The measured first ionization potential of chromium is 653 kJ/mol.

The first ionization potential of lead is 716 kJ/mol.

The first ionization potential of the promethium atom is 539 kJ/mol.

Neodymium has a first ionization potential of 533 kJ/mol.